| Compound | Space group | measured | Functional | Result |
|---|---|---|---|---|
| Mg3Cu | Pnma | - | r²SCAN | energy above hull 34 meV/atom; cohesive energy 2.29 eV/atom; states at Fermi level 0.34 per eV per atom; unenhanced Sommerfeld coefficient 3.16 mJ/(mol K²); density 2.92 g/cm³ |
| CaAgSi | Imm2, no. 44 | - | r²SCAN | energy above hull 1 meV/atom; cohesive energy 3.65 eV/atom; states at Fermi level 0.26 per eV per atom; unenhanced Sommerfeld coefficient 1.83 mJ/(mol K²); density 4.75 g/cm³ |
| YSc<sub>3</sub>Al<sub>4</sub> | Pmma, no. 51 | - | r²SCAN | energy above hull 32 meV/atom; cohesive energy 4.27 eV/atom; states at Fermi level 0.55 per eV per atom; unenhanced Sommerfeld coefficient 10.24 mJ/(mol K²); density 3.39 g/cm³ |
| LaPtGe | P-6m2, no. 187 | LaPtGe (I41md): Sommerfeld coefficient 7.11 mJ/(mol K²) (from 3.2 to 7.7 K, by heat capacity, on a polycrystal) | r²SCAN | energy above hull 30 meV/atom; cohesive energy 5.67 eV/atom; states at Fermi level 0.74 per eV per atom; unenhanced Sommerfeld coefficient 5.22 mJ/(mol K²); density 9.78 g/cm³; formation energy with spin-orbit coupling -1.166 eV/atom |
| Nd<sub>2</sub>Mn<sub>3</sub>Cu<sub>9</sub>P<sub>7</sub> | P-6, no. 174 | - | r²SCAN | energy above hull 0.0 meV/atom; states at Fermi level 0.09 per eV per atom; unenhanced Sommerfeld coefficient 4.4 mJ/(mol K²); density 6.77 g/cm³; net moment without 4f moments 4.8 μB per formula unit |
| Na<sub>3</sub>Ag<sub>4</sub>F<sub>8</sub> | C2/m, no. 12 | - | r²SCAN | energy above hull 48 meV/atom; cohesive energy 3.32 eV/atom; states at Fermi level 0.51 per eV per atom; unenhanced Sommerfeld coefficient 18.0 mJ/(mol K²); density 5.03 g/cm³ |
| Y<sub>4</sub>Pd<sub>3</sub>Cu | Pmm2, no. 25 | - | r²SCAN | energy above hull 1 meV/atom; cohesive energy 4.84 eV/atom; states at Fermi level 0.64 per eV per atom; unenhanced Sommerfeld coefficient 12.00 mJ/(mol K²); density 6.91 g/cm³ |
| PdCuZn | I4mm, no. 107 | - | r²SCAN | energy above hull 102 meV/atom; cohesive energy 3.45 eV/atom; states at Fermi level 0.36 per eV per atom; unenhanced Sommerfeld coefficient 2.55 mJ/(mol K²); density 9.89 g/cm³ |
| ScNiIrSi<sub>3</sub> | I4/mmm, no. 139 | - | r²SCAN | energy above hull 37 meV/atom; cohesive energy 5.75 eV/atom; states at Fermi level 0.34 per eV per atom; unenhanced Sommerfeld coefficient 4.86 mJ/(mol K²); density 7.02 g/cm³; formation energy with spin-orbit coupling -0.775 eV/atom |
| SrPdCuZn<sub>2</sub> | Imm2, no. 44 | - | r²SCAN | energy above hull 97 meV/atom; cohesive energy 2.85 eV/atom; states at Fermi level 0.44 per eV per atom; unenhanced Sommerfeld coefficient 5.15 mJ/(mol K²); density 6.69 g/cm³ |
| NbW4Mo | C2/m | - | r²SCAN | energy above hull 7 meV/atom; cohesive energy 7.38 eV/atom; states at Fermi level 0.37 per eV per atom; unenhanced Sommerfeld coefficient 5.22 mJ/(mol K²); density 15.84 g/cm³; formation energy with spin-orbit coupling -0.044 eV/atom |
| AgIn2Ga5 | P21/m | - | r²SCAN | energy above hull 100 meV/atom; cohesive energy 2.66 eV/atom; states at Fermi level 0.40 per eV per atom; unenhanced Sommerfeld coefficient 7.52 mJ/(mol K²); density 6.98 g/cm³ |
| Ba<sub>2</sub>AgAuBi<sub>2</sub> | P-6m2, no. 187 | - | r²SCAN+rVV10 | energy above hull 1 meV/atom; cohesive energy 3.61 eV/atom; states at Fermi level 0.03 per eV per atom; unenhanced Sommerfeld coefficient 0.42 mJ/(mol K²); density 8.51 g/cm³; formation energy with spin-orbit coupling -0.836 eV/atom |
| Ca2Ni17 | R-3m | - | r²SCAN | energy above hull 14 meV/atom; cohesive energy 4.42 eV/atom; states at Fermi level 0.94 per eV per atom; unenhanced Sommerfeld coefficient 42.2 mJ/(mol K²); density 7.62 g/cm³ |
| Hf<sub>4</sub>Ni<sub>3</sub>As<sub>8</sub> | P-4m2, no. 115 | - | r²SCAN | energy above hull 36 meV/atom; cohesive energy 4.88 eV/atom; states at Fermi level 0.26 per eV per atom; unenhanced Sommerfeld coefficient 9.3 mJ/(mol K²); density 9.86 g/cm³; formation energy with spin-orbit coupling -0.723 eV/atom |
| V<sub>2</sub>FeGe | Ama2, no. 40 | - | r²SCAN | energy above hull 70 meV/atom; cohesive energy 4.72 eV/atom; states at Fermi level 0.58 per eV per atom; unenhanced Sommerfeld coefficient 5.48 mJ/(mol K²); density 7.52 g/cm³ |
| FeCo<sub>3</sub> | P4/nmm, no. 129 | - | r²SCAN | energy above hull 6 meV/atom; cohesive energy 4.82 eV/atom; states at Fermi level 0.70 per eV per atom; unenhanced Sommerfeld coefficient 6.56 mJ/(mol K²); density 8.64 g/cm³ |
| La2YZnS5 | Cmc21 | - | r²SCAN | energy above hull 61 meV/atom; cohesive energy 5.26 eV/atom; states at Fermi level 0.17 per eV per atom; unenhanced Sommerfeld coefficient 3.69 mJ/(mol K²); density 4.85 g/cm³ |
| Cu<sub>4</sub>Au<sub>3</sub>Al | P4/mmm, no. 123 | - | r²SCAN | energy above hull 30 meV/atom; cohesive energy 3.80 eV/atom; states at Fermi level 0.27 per eV per atom; unenhanced Sommerfeld coefficient 5.20 mJ/(mol K²); density 12.86 g/cm³; formation energy with spin-orbit coupling -0.131 eV/atom |
| Fe<sub>4</sub>ZnAl<sub>5</sub> | Pmmm, no. 47 | - | r²SCAN | energy above hull 68 meV/atom; cohesive energy 3.97 eV/atom; states at Fermi level 0.33 per eV per atom; unenhanced Sommerfeld coefficient 7.7 mJ/(mol K²); density 5.44 g/cm³ |
| MgTiIrIn | P4mm, no. 99 | - | r²SCAN | energy above hull 18 meV/atom; cohesive energy 4.52 eV/atom; states at Fermi level 0.14 per eV per atom; unenhanced Sommerfeld coefficient 1.32 mJ/(mol K²); density 8.88 g/cm³; formation energy with spin-orbit coupling -0.527 eV/atom |
| La<sub>3</sub>Ni<sub>8</sub>Al | R3m, no. 160 | - | r²SCAN | energy above hull 79 meV/atom; cohesive energy 4.65 eV/atom; states at Fermi level 0.57 per eV per atom; unenhanced Sommerfeld coefficient 16.2 mJ/(mol K²); density 8.27 g/cm³ |
| Y<sub>4</sub>SnGeC | Cmcm, no. 63 | - | r²SCAN | energy above hull 48 meV/atom; cohesive energy 5.27 eV/atom; states at Fermi level 0.07 per eV per atom; unenhanced Sommerfeld coefficient 1.19 mJ/(mol K²); density 5.31 g/cm³; formation energy with spin-orbit coupling -0.808 eV/atom |
| Ba<sub>3</sub>Au<sub>2</sub>Sn<sub>3</sub> | Cmcm, no. 63 | - | r²SCAN | energy above hull 43 meV/atom; cohesive energy 3.62 eV/atom; states at Fermi level 0.73 per eV per atom; unenhanced Sommerfeld coefficient 13.68 mJ/(mol K²); density 7.16 g/cm³; formation energy with spin-orbit coupling -0.780 eV/atom |